DFT results

HSE06 hybrid DFT run on YRh2 [Fd-3m] finished: lattice constant a = 7.470 Å; vs measured: a = 7.459 Å (C15 Cu2Mg type)
r2SCAN meta-GGA run on Ir2LaZr2 [I4/mmm, tetragonal] finished: lattice constant a = 4.565 Å, lattice parameter c = 10.96 Å, mass per unit volume = 10.27 g cm⁻³, average nearest-neighbor distance = 2.821 Å, shortest Zr–neighbor distance in the first coordination shell = 2.694 Å, first-shell Zr bond distance (max.) = 2.694 Å
DFT (PBEsol) run on CGaMnV [P-3m1, trigonal], zinc-for-manganese substitution (Zn_Mn), 1 out of 8 finished: lattice constant a = 2.894 Å, lattice parameter c = 12.49 Å, ⟨d⟩ from the doped site to its 3 NNs = 2.136 Å, relative variation of the volume per atom = 0.701 %
DFT (PBEsol) run on O6Sr2TiZr [P4mm, tetragonal] finished: lattice constant a = 4.003 Å, lattice parameter c = 8.157 Å, mass per unit volume = 5.213 g cm⁻³, average nearest-neighbor distance = 2.101 Å
r2SCAN meta-GGA run on AuGa4Pt3Sr2 [C222, orthorhombic], aluminum-for-gallium substitution (Al_Ga) (site 2 of 3), 1 out of 12 finished: lattice constant a = 6.282 Å, unit cell dimension b = 6.340 Å, lattice parameter c = 10.14 Å, ⟨d⟩ from the doped site to its 4 NNs = 2.542 Å, relative variation of the volume per atom = -0.090 %
r2SCAN meta-GGA run on AuNi4Sc [F-43m, cubic], +3.6% uniaxial strain parallel to [111] finished: lattice constant a = 6.795 Å, mass per unit volume = 10.11 g cm⁻³, average nearest-neighbor distance = 2.511 Å, shortest Au–neighbor distance in the first coordination shell = 2.780 Å, first-shell Au bond distance (max.) = 3.009 Å, average transverse strain = -0.939 %; vs measured: unstrained AuNi4Sc (MgSnCu4 type, F-43m): a = 6.828 Å (X-ray powder diffraction)
B3LYP run on Sc5Si3 [P63/mcm] finished: lattice constant a = 7.907 Å, lattice parameter c = 5.898 Å; vs measured: a = 7.861, c = 5.812 Å (Mn5Si3 type)
rev-vdW-DF2 run on CrS4Se2V2 [P3m1, trigonal], +2.25% (0001) biaxial strain finished: lattice constant a = 3.240 Å, lattice parameter c = 18.44 Å, mass per unit volume = 4.357 g cm⁻³, average nearest-neighbor distance = 2.393 Å, shortest Se–neighbor distance in the first coordination shell = 2.432 Å, first-shell Se bond distance (max.) = 2.435 Å
r2SCAN meta-GGA run on Sn2SiGe5C2 [Cm], -1% biaxial strain in the (001) plane finished: lattice constant a = 12.39 Å, unit cell dimension b = 3.736 Å, lattice parameter c = 9.495 Å, mass per unit volume = 5.601 g cm⁻³, average nearest-neighbor distance = 2.202 Å, shortest Sn–neighbor distance in the first coordination shell = 2.240 Å
r2SCAN meta-GGA run on FeIrTa2V4 [Pm, monoclinic], -0.5% uniaxial strain parallel to [010] finished: lattice constant a = 4.854 Å, unit cell dimension b = 4.781 Å, lattice parameter c = 4.879 Å, mass per unit volume = 11.93 g cm⁻³, average nearest-neighbor distance = 2.458 Å, shortest Ir–neighbor distance in the first coordination shell = 2.677 Å
HSE06 hybrid DFT run on α-NbO2 [I41/a], at 1.5 GPa finished: lattice constant a = 13.68 Å, lattice parameter c = 5.930 Å, mass per unit volume = 5.982 g cm⁻³, average nearest-neighbor distance = 1.944 Å, shortest O–neighbor distance in the first coordination shell = 1.911 Å, first-shell O bond distance (max.) = 2.162 Å; vs measured: NbO2 (I41/a) at ambient pressure: density = 5.9 g/cm³ (single crystal, 293 K); NbO2 (tetragonal, I41/a) at ambient pressure: a = 13.71, c = 5.985 Å (superstructure cell of rutile type)
r2SCAN meta-GGA run on GaInO7Zn4 [P6_3/mmc, hexagonal] finished: lattice constant a = 3.279 Å, lattice parameter c = 32.84 Å, mass per unit volume = 6.061 g cm⁻³, average nearest-neighbor distance = 1.970 Å, shortest Ga–neighbor distance in the first coordination shell = 1.893 Å, first-shell Ga bond distance (max.) = 1.970 Å; vs measured: a = 3.285, c = 32.906 Å (single crystal, single-crystal XRD)
rVV10 run on Cl3Fe [P1, triclinic], zinc-for-iron substitution (Zn_Fe) (site 1 of 2), 1 out of 8 finished: lattice constant a = 3.684 Å, unit cell dimension b = 6.719 Å, lattice parameter c = 9.200 Å, ⟨d⟩ from the doped site to its 4 NNs = 2.324 Å, relative variation of the volume per atom = -0.758 %
r2SCAN meta-GGA run on Nb4AlC3 [P63/mmc], Li substituting for Nb (3-fold site), 4.17% Li finished: lattice constant a = 3.137 Å, lattice parameter c = 24.30 Å, ⟨d⟩ from the doped site to its 3 NNs = 2.175 Å, relative variation of the volume per atom = -0.142 %
HSE06+D3 run on GeH4 [I-43m, cubic] (remark: doubtful: two programs disagree under rev-vdW-DF2) finished: lattice constant a = 5.400 Å
SCAN run on orthorhombic S3Sb2 finished: lattice constant a = 11.725 Å, unit cell dimension b = 3.850 Å, lattice parameter c = 11.241 Å; vs measured: a = 11.33, b = 3.83, c = 11.25 Å (diffraction, on the paper's own axes)
r2SCAN+D3(BJ) run on S2Se4Ta2Zr [P3m1, trigonal] finished: lattice constant a = 3.484 Å, lattice parameter c = 19.57 Å, mass per unit volume = 6.723 g cm⁻³, average nearest-neighbor distance = 2.588 Å
r2SCAN meta-GGA run on CuGa4InSe8 [P-42m, tetragonal] finished: lattice constant a = 5.490 Å, lattice parameter c = 11.46 Å, mass per unit volume = 5.237 g cm⁻³, average nearest-neighbor distance = 2.437 Å
r2SCAN meta-GGA run on C2Mo2N3Ti3 [R3m, rhombohedral] finished: lattice constant a = 3.022 Å, lattice parameter c = 37.78 Å, mass per unit volume = 6.694 g cm⁻³, average nearest-neighbor distance = 2.122 Å, shortest Mo–neighbor distance in the first coordination shell = 2.125 Å, first-shell Mo bond distance (max.) = 2.261 Å
DFT (PBEsol) run on MgMoN2 [P63/mmc], +2% biaxial strain in the (0001) plane finished: lattice constant a = 2.955 Å, lattice parameter c = 10.44 Å, mass per unit volume = 6.240 g cm⁻³, average nearest-neighbor distance = 2.137 Å, shortest N–neighbor distance in the first coordination shell = 2.127 Å, first-shell N bond distance (max.) = 2.169 Å; vs measured: unstrained MgMoN2 (P63/mmc): a = 2.911, c = 10.55 Å (powder XRD)
r2SCAN meta-GGA run on Cd2HgSeTe2 [Cmc21], Bi substituting for Se, 1 in 6 finished: lattice constant a = 13.58 Å, unit cell dimension b = 7.904 Å, lattice parameter c = 7.518 Å, ⟨d⟩ from the doped site to its 4 NNs = 2.818 Å, relative variation of the volume per atom = 1.371 %
RPBE run on linnaeite (Co3S4) finished: lattice constant a = 9.455 Å; vs measured: a = 9.401 Å (linnaeite, spinel type, 298 K, X-ray diffraction)
r2SCAN+rVV10 run on r-BN finished: lattice constant a = 2.500 Å, mass per unit volume = 2.340 g cm⁻³, average nearest-neighbor distance = 1.444 Å, shortest B–neighbor distance in the first coordination shell = 1.444 Å, first-shell B bond distance (max.) = 1.444 Å; vs measured: a = 2.504, c = 10.01 Å (r-BN), density = 2.25 g/cm³ (rhombohedral)
revPBE+D3 run on ReO3-type F3Sc finished: lattice constant a = 4.068 Å; vs measured: a = 4.016 Å (single crystal, 300 K, synchrotron X-ray diffraction)
r2SCAN meta-GGA run on K2MgC2O6 [R-3m], Ag substituting for Mg, 1 in 4 finished: lattice constant a = 5.196 Å, lattice parameter c = 17.39 Å, ⟨d⟩ from the doped site to its 6 NNs = 2.329 Å, relative variation of the volume per atom = 2.893 %
HSE06+D3 run on AlGa3S2Se2 [P3m1, trigonal], -1.2% uniaxial strain parallel to [1-100] finished: lattice constant a = 3.635 Å, lattice parameter c = 16.27 Å, mass per unit volume = 4.057 g cm⁻³, average nearest-neighbor distance = 2.378 Å, shortest Al–neighbor distance in the first coordination shell = 2.320 Å, first-shell Al bond distance (max.) = 2.497 Å
r2SCAN meta-GGA run on BC3Hf4 [Pm-3m, cubic], fluorine-for-boron substitution (F_B), 1 out of 4 finished: lattice constant a = 4.675 Å, ⟨d⟩ from the doped site to its 6 NNs = 2.423 Å, relative variation of the volume per atom = -0.041 %
HSEsol run on Cr3Ir [Pm-3n] finished: lattice constant a = 4.788 Å; vs measured: a = 4.678 Å (A15)
r2SCAN meta-GGA run on BaP3Zn3 [Pm-3n, cubic] finished: lattice constant a = 6.692 Å
r2SCAN meta-GGA run on CaTi2Ga4 [I4/mmm] finished: lattice constant a = 6.850 Å, lattice parameter c = 5.291 Å, mass per unit volume = 5.548 g cm⁻³, average nearest-neighbor distance = 2.732 Å, mean interatomic distance between gallium and its 11 nearest neighbouring atoms = 2.889 Å
r2SCAN meta-GGA run on NbP2Si2W [P4mm, tetragonal] finished: lattice constant a = 3.410 Å, lattice parameter c = 7.594 Å, mass per unit volume = 7.423 g cm⁻³, average nearest-neighbor distance = 2.538 Å, mean interatomic distance between tungsten and its 9 nearest neighbouring atoms = 2.595 Å
r2SCAN meta-GGA run on TiCrC [P4/nmm] finished: lattice constant a = 3.036 Å, mass per unit volume = 5.725 g cm⁻³, average nearest-neighbor distance = 1.979 Å, mean interatomic distance between carbon and its 6 nearest neighbouring atoms = 2.104 Å